Mg<sub>3</sub>Mn<sub>2</sub>FePt<sub>6</sub> [Cmmm, No. 65] / DFT-PBEsol (remark: not the ground state; doubtful: it relaxed to a cell whose proportions differ from the given one's by over 8%) / mean density of states in a window of roughly ±0.4 eV centred on E<sub>F</sub> 0.563 states/eV per atom / spin polarization ratio near the Fermi energy -28.80 % / Hill-averaged shear modulus G<sub>H</sub> 71.33 GPa / polycrystalline Young's modulus (Hill) 185.9 GPa / highest zone-center phonon frequency of the computed cell 316.9 cm^-1 / max. atomic spin moment m<sub>s</sub> 3.709 Bohr magnetons
Ba<sub>4</sub>In<sub>2</sub>O [I4<sub>1</sub>/amd, No. 141], (001) slab, film 15.2 angstroms in thickness / HISS (remark: doubtful: it includes the strain energy of another functional's geometry) / surface energy per unit area 0.56 J/m^2
P42/mnm ZnF2(100) on P42/nmc HfO2(001) / r²SCAN+rVV10 with HSE06 band edges / valence band discontinuity ΔE<sub>v</sub> (positive if higher in the film) -1.43 eV / conduction band discontinuity ΔE<sub>c</sub> (positive if higher in the film) -1.58 eV
Na<sub>3</sub>Pa<sub>2</sub>ZrSe<sub>6</sub> [C2/m, No. 12] / DFT-r2SCAN / volume per atom 25.0 Å³ per atom
a-La–Si–O (18.2 at.% La, 18.2 at.% Si and 63.6 at.% O), Cu<sub>Si</sub>, averaged over sites / DFT-HSE06 (remark: this method missed its lab check; a learned potential made the glass) / vertical transition level (0 → -1) relative to the valence band maximum 3.02 eV / vertical transition level (0 → -1), depth below the conduction band minimum 2.88 eV / vertical transition level (-1 → -2) relative to the valence band maximum 3.37 eV / vertical transition level (-1 → -2), depth below the conduction band minimum 2.47 eV / vertical transition level (-2 → -1) relative to the valence band maximum 0.60 eV / vertical transition level (-2 → -1), depth below the conduction band minimum 5.24 eV
CrSnO<sub>2</sub> [P6<sub>3</sub>/mmc, No. 194], under biaxial strain of +1.5% in the (11-20) plane, other dimensions fixed / DFT-r2SCAN (remark: without LO-TO splitting) / maximum zone-center phonon frequency (no LO-TO splitting) 564 cm^-1
cubic strontium fluoride [Fm-3m, No. 225], relaxed from the fluorite structure / PET-OMAD-S (machine-learned potential) / Hill-averaged shear modulus G<sub>H</sub> 35.47 GPa / polycrystalline Young's modulus (Hill) 91.76 GPa / single-crystal elastic constant C11 127.7 GPa / single-crystal elastic constant C12 47.17 GPa / single-crystal elastic constant C44 32.60 GPa / ν<sub>H</sub> 0.293 [experiment: shear modulus 34.91 GPa (fluorite, 295 K, Hill average of single-crystal constants, ultrasonic pulse), Young's modulus 88 GPa (298 K), C11 124 GPa, C12 44.6 GPa (single crystal, 298 K, adiabatic), C44 31.28 GPa (fluorite, single crystal, 300 K, ultrasonic), Poisson's ratio 0.29 (cubic, 293 K, polycrystal average from single-crystal data)]
RbKHgTe [F-43m, No. 216] / DFT-HSE06 / formation enthalpy -0.83 eV per atom
NbWGe<sub>2</sub>Si<sub>2</sub> [P4mm, No. 99], neutral Va<sub>Ge</sub> (next to 4 Ge, 1 Nb, 1 Si and 4 W), 24-atom supercell / DFT-HSE06 / mean density of states in a window of roughly ±0.4 eV centred on E<sub>F</sub> 0.313 states/eV per atom
NaSrHfNbO6 [F-43m] / LAK / volume per atom 13.5 Å³ per atom
VCr3B2 [Fmm2] / DFT-PBEsol (remark: without LO-TO splitting) / maximum zone-center phonon frequency (no LO-TO splitting) 682 cm^-1
triple perovskite barium nickel niobate / DFT-HSE06 / largest unsigned sphere-projected magnetic moment among nickel sites 1.75 Bohr magnetons [experiment: ordered moment 1.81 μB (for Ni, 2 K, neutron powder diffraction)]
MgCoZn<sub>2</sub> [I4/mmm, No. 139] / DFT-r2SCAN / Co 3d PDOS at E<sub>F</sub> (states/eV/Co atom) 0.47 / Zn 3d PDOS at E<sub>F</sub> (states/eV/Zn atom) 0.005
CoNi<sub>2</sub>Ga<sub>2</sub>Ge [Amm2, No. 38] / DFT-PBEsol / calculated density 7.89 g/cm3 / energy above the lowest-energy combination of other phases 14 meV per atom / electronic density of states at the Fermi level N(E<sub>F</sub>) 0.37 per eV per atom
PdCu [R-3m, No. 166] / DFT-r2SCAN / calculated density 10.56 g/cm3 / energy above the lowest-energy combination of other phases 80 meV per atom / E<sub>coh</sub> 4.04 eV per atom / electronic density of states at the Fermi level N(E<sub>F</sub>) 0.52 per eV per atom
Li2BaThBr8 [P2/m] / r²SCAN+rVV10 / minimum lithium–bromine bond distance d<sub>min</sub> 2.53 Å / minimum thorium–bromine bond distance d<sub>min</sub> 2.78 Å / minimum barium–bromine bond distance d<sub>min</sub> 3.12 Å
TiPdAuIn [F-43m] / DFT-r2SCAN / 450 nm reflectance 45 % / 550 nm reflectance 46 % / 633 nm reflectance 40 % / 650 nm reflectance 39 %
MoB<sub>2</sub>O<sub>6</sub> [Ibam, No. 72] / DFT-r2SCAN / stiffness coefficient c<sub>44</sub> 19.5 GPa / stiffness coefficient c<sub>55</sub> 16.3 GPa / stiffness coefficient c<sub>66</sub> 28.6 GPa
Ta<sub>2</sub>Ni<sub>7</sub> [C2/m, No. 12] / DFT-r2SCAN / stiffness coefficient c<sub>11</sub> 438 GPa / stiffness coefficient c<sub>12</sub> 176 GPa / stiffness coefficient c<sub>13</sub> 136 GPa / stiffness coefficient c<sub>22</sub> 407 GPa / stiffness coefficient c<sub>23</sub> 168 GPa / stiffness coefficient c<sub>33</sub> 444 GPa
ZrPdCu [I4mm] / DFT-r2SCAN / ħω_p 4.25 eV / √⟨v_F²⟩ 5.05 ×10⁵ m/s / resistivity–mean free path product (ρλ) 14.5 ×10⁻¹⁶ Ω m² / lowest Drude plasma frequency 3.77 eV / plasma frequency along the direction where it is highest 4.48 eV / ρλ product along the best axis 13.3 ×10⁻¹⁶ Ω m²
PZT 80/20 [Cm, No. 8] / DFT-r2SCAN / largest longitudinal component of the piezoelectric stress tensor in any direction 4.39 C/m² / max. longitudinal piezo coefficient d 55.9 pC/N / highest shear-mode piezoelectric charge coefficient 128 pC/N / unsigned hydrostatic piezo coefficient d<sub>h</sub> 13.0 pC/N / longitudinal piezoelectric g constant maximised over direction 84.6 mV m/N / (k_t²)_max 23.4 %
tetragonal As₂CaMnRh [No. 119] / DFT-r2SCAN / Weiss temperature -616 K
EuCa<sub>2</sub>Zn<sub>2</sub> [Cmmm, No. 65] / HISS / mean density of states in a window of roughly ±0.2 eV centred on E<sub>F</sub> 0.635 states/eV per atom / spin polarization ratio near the Fermi energy 7.18 % / max. atomic spin moment m<sub>s</sub> 7.099 Bohr magnetons
TbDy<sub>2</sub>YN<sub>4</sub> [P2/m, No. 10] / r²SCAN shifted to the HSE06 gap (remark: 4f levels left out) / calculated optical absorption onset relative to E<sub>g</sub> 0.30 eV / optical absorption edge at 10 μm⁻¹ (direct transitions only) 1.35 eV / direct optical absorption coefficient α at λ = 589 nm 21 per μm / η<sub>max</sub> of an ideal 0.5 μm thick solar cell (direct transitions only) 23.0 %
RbScS2O8 [P-3m1] / DFT-r2SCAN / minimum optical phonon frequency ω<sub>min</sub> at the Γ point (imaginary modes negative) -84.01 cm^-1 / mean clamped-ion dielectric constant 2.489 / directionally averaged long-wavelength refractive index 1.578 / birefringence n<sub>∥</sub> − n<sub>⊥</sub> relative to the optic axis -0.044 [experiment: RbScS2O8 (phase not stated): refractive index 1.549 (single crystal, at 589 nm, least principal value)]
TiVMnFe [P4mm] / DFT-r2SCAN / main component V<sub>zz</sub> of the EFG tensor at Fe -0.51 ×10²¹ V/m² / asymmetry parameter of the electric field gradient at Fe 0.00
TiRuRhZn [F-43m, No. 216] / DFT-r2SCAN / Ti 3d PDOS at E<sub>F</sub> (states/eV/Ti atom) 0.77 / Ru 4d PDOS at E<sub>F</sub> (states/eV/Ru atom) 0.82 / Rh 4d PDOS at E<sub>F</sub> (states/eV/Rh atom) 0.47 / Zn 3d PDOS at E<sub>F</sub> (states/eV/Zn atom) 0.025
Ba<sub>3</sub>MnSn<sub>2</sub>O<sub>9</sub> [P-3m1, No. 164], (0001) slab, terminated by a half layer of Mn, with BaO<sub>3</sub> beneath, from the bulk band edges / r²SCAN+U / conduction band minimum below the vacuum level 3.45 eV
Fe<sub>3</sub>IrPt<sub>4</sub> [Pmma, No. 51] / DFT-r2SCAN / absolute value of the spin moment μ<sub>S</sub> at the Fe site (SOC included) 3.30 Bohr magnetons / absolute value of the spin moment μ<sub>S</sub> at the Ir site (SOC included) 0.35 Bohr magnetons / absolute value of the spin moment μ<sub>S</sub> at the Pt site (SOC included) 0.31 Bohr magnetons / total spin magnetic moment with spin-orbit coupling 11.06 μB per formula unit
hafnium nitride [P6<sub>3</sub>/mmc, No. 194], (11-20) slab, film 7.9 angstroms in thickness / DFT-r2SCAN / mean density of states in a window of roughly ±0.2 eV centred on E<sub>F</sub> 0.287 states/eV per atom
YBO2Se [Cmc21] / DFT-r2SCAN / volume per atom 19.4 Å³ per atom
Nd4MgIr [F-43m] / DFT-r2SCAN / number of interstitial electrons per formula unit 0.04